Computed values

Calculations on amorphous Sb5Se72Te23 with r²SCAN+rVV10 (remark: a learned potential made the glass) yield a density of 4.82 g/cm3.
Calculations on Cu2SrO2 (I4_1/amd, #141) (uniaxial [110] strain of +2.25%, laterally clamped) with HSE06 hybrid DFT yield an average nearest-neighbor distance of 1.973 Å, a min. O–1NN distance of 1.849 Å and a first-shell O bond distance (max.) of 1.849 Å.
With r²SCAN+U, we obtain for TiCr2O4 (I4_1/amd, #141) a density of states effective mass for electrons of 1.9 m0, a CB effective density of states at 300 K of 6.5e+19 cm⁻³, a splitting between the lowest CB and the next like-spin CB of 0.08 eV, an effective hole mass of 4.2 m0, a valence-band density-of-states effective mass of 4.6 m0 and an effective DOS Nv (T = 300 K) of 2.5e+20 cm⁻³.
Calculations on a (110) slab of BaTe2 (I4/mcm, #140) (terminated by a half-occupied layer of Te over Te) with r²SCAN+rVV10 yield a depth of empty surface states below the conduction band minimum of 0.27 eV and a mean in-plane tensile surface stress of 0.5 N/m.
Calculations on Ga2In8Mg (Cmmm, #65) with r2SCAN meta-GGA yield a width of the energy range where the principal components of Re ε differ in sign of 0.00 eV and a mean imaginary part of the interband dielectric function from 800 to 2500 nm of 92.
With r2SCAN meta-GGA, we obtain for NiCoMnGe (F-43m, #216) a Mn atomic magnetic moment μ(Mn) of 3.64 Bohr magnetons, a Co atomic magnetic moment μ(Co) of 1.57 Bohr magnetons and a Ni atomic magnetic moment μ(Ni) of 0.73 Bohr magnetons. When NiCoMnGe (alloy, Fm-3m) is measured, the ordered moment is 2.95 μB (for Mn, 6 K, neutron powder diffraction) and the ordered moment is 0.97 μB (for Co, 6 K, neutron powder diffraction).
Calculations on a Rh (110)/YAlO3 (001) stack with r²SCAN+rVV10 with HSE06 band edges (remark: this method failed a lab check: a barrier's change between two metals on one substrate) yield an Ec − EF at the interface of 4.42 eV and an EF − Ev at the interface of 2.94 eV.
With r2SCAN meta-GGA, we obtain for the 119Sn nuclear gamma resonance (NGR) spectrum of SnNi2Gd6 (Immm, #71) an average isomer shift relative to CaSnO3 or SnO2 of 1.83 mm/s.
With r2SCAN meta-GGA, we obtain for CaGeF6 (R-3, #148) a density of 3.31 g/cm3, an energy above the convex hull of competing phases of -39 meV per atom and an energy of cohesion of 4.68 eV per atom.
Calculations on AuInSn2 (P4/mmm) with N12 yield a bulk modulus B of 58 GPa.
With r2SCAN meta-GGA, we obtain for RuZn3K2F12 (R-3m, #166) a magnetic polarization J of 0.083 T.
With r²SCAN+rVV10, we obtain for the Ca (001)/rock salt-structured KBr (001) interface (remark: this method failed a lab check: a work of adhesion's change between two substrates) an interfacial work of separation of 0.240 J m-2, a work of adhesion Wad (at most 2γ_metal) of 0.236 J m-2 and an equilibrium contact angle of 125 degrees.
Calculations on Cu2Pd5 (C2/c, #15) with r2SCAN meta-GGA yield an E_form of 0.0 eV per atom.
With r2SCAN meta-GGA, we obtain for gamma′-PdFe3N a bare Drude plasma energy of 3.44 eV, an opaque-surface solar absorptance α_sol of 48 %, a visible light transmittance of a 10 nm film of 26 % and a mean imaginary part of the interband dielectric function from 800 to 2500 nm of 29.
Calculations on Ti6C5 (C2/m) with r2SCAN meta-GGA yield a spectral reflectance R(λ) at 450 nm of 45 %, a spectral reflectance R(λ) at 550 nm of 48 %, a spectral reflectance R(λ) at 633 nm of 47 % and a spectral reflectance R(λ) at 650 nm of 47 %.
Calculations on Bi2SnPt3 (Cmcm, #63) with r2SCAN meta-GGA yield an elastic constant C44 of 39.4 GPa, an elastic constant C55 of 33.1 GPa and an elastic constant C66 of 24.9 GPa.
Calculations on CaCN2 (R-3m, #166) with r²SCANh yield a total magnetic moment per atom of 0.0 μ_B/atom.
Calculations on Lu4B3C4 (P-1, #2) with r2SCAN meta-GGA yield a spectral reflectance R(λ) at 450 nm of 30 %, a spectral reflectance R(λ) at 550 nm of 32 %, a spectral reflectance R(λ) at 633 nm of 32 % and a spectral reflectance R(λ) at 650 nm of 32 %.
Calculations on rhombohedral CsGeBr3 (R3m) with r²SCAN and r²SCAN+rVV10 (remark: signs depend on the cell's orientation) yield an optical-phonon contribution to the Pockels tensor element r51 of -29.4 pm/V, an optical-phonon contribution to the Pockels tensor element r33 of -16.8 pm/V, an optical-phonon contribution to the Pockels tensor element r22 of 18.4 pm/V and an optical-phonon contribution to the Pockels tensor element r13 of -13.9 pm/V.
Calculations on Ni(VO)2(PO4)2 (P21/c) with r²SCAN+U yield a distance to the convex hull of 0.0 meV per atom and a density of 3.75 g/cm3.
Calculations on Sc4Sb3S (Cmmm, #65) with HSE06 hybrid DFT yield a computed energy gap of 0.0 eV.
Calculations on ordered GeSe1.5S0.5 (Cm, #8) with r²SCAN+rVV10 shifted to the HSE06 gap yield a computed energy difference ΔE (absorption onset minus band gap) of 0.71 eV, an E_onset (direct absorption, α = 10/μm) of 3.29 eV, an α_dir(589 nm) of 0.00 per μm and a theoretical maximum power conversion efficiency of a 0.5 μm thick solar cell from direct absorption of 6.1 %.
With r2SCAN meta-GGA, we obtain for Bi2HoO4Cl (P4/mmm, #123) a low-frequency dielectric constant of 24.
With HSE06, as a correction to r²SCAN+rVV10, we obtain for a (100) slab of Nd2S3 (Pnma, #62) (remark: 4f levels left out) a surface IP (HSE06) of 6.54 eV and a surface electron affinity χ calculated with HSE06 of 5.15 eV.
Calculations on ordered LaZn2Ge0.5Si1.5 (P-4m2, #115) with r2SCAN meta-GGA yield an elastic constant C11 of 117 GPa, an elastic constant C12 of 63.2 GPa, an elastic constant C13 of 63.3 GPa, an elastic constant C33 of 145 GPa, an elastic constant C44 of 58.6 GPa and an elastic constant C66 of 38.1 GPa.
With r²SCAN+U+rVV10, we obtain for TiAsO3 (P-1, #2) a computed energy gap of 0.7 eV.
Calculations on the (0001) surface of Sr2Mg17 (P63/mmc) (ending in 3 Mg over 3 Mg and 3 Mg) with r2SCAN meta-GGA yield an E_vac − EF of 3.8 eV.
Calculations on half-Heusler AlLiSi with r2SCAN meta-GGA yield a lithium phonon band centre of 339 cm-1, an aluminum phonon band centre of 263 cm-1 and a silicon phonon band centre of 286 cm-1.
With r2SCAN meta-GGA, we obtain for Al5AgSe8 (P-42m, #111) an atomic volume of 25 Å³ per atom.
With r2SCAN meta-GGA, we obtain for TlCoZrS3 (P21/m) a conduction-band effective mass of 0.93 m0.
Calculations on the (112) surface of ZrVO4 (I41/a) (ending in O over 2 O, from the bulk band edges) with HSE06 hybrid DFT yield a surface ionisation energy of 6.8 eV.
With r²SCAN+rVV10, we obtain for SnSr2I3 (P-3m1, #164) (gap: HSE06, wavelength: 589, thickness: 500) a computed Kane energy at the minimum direct band gap of 0.01 eV.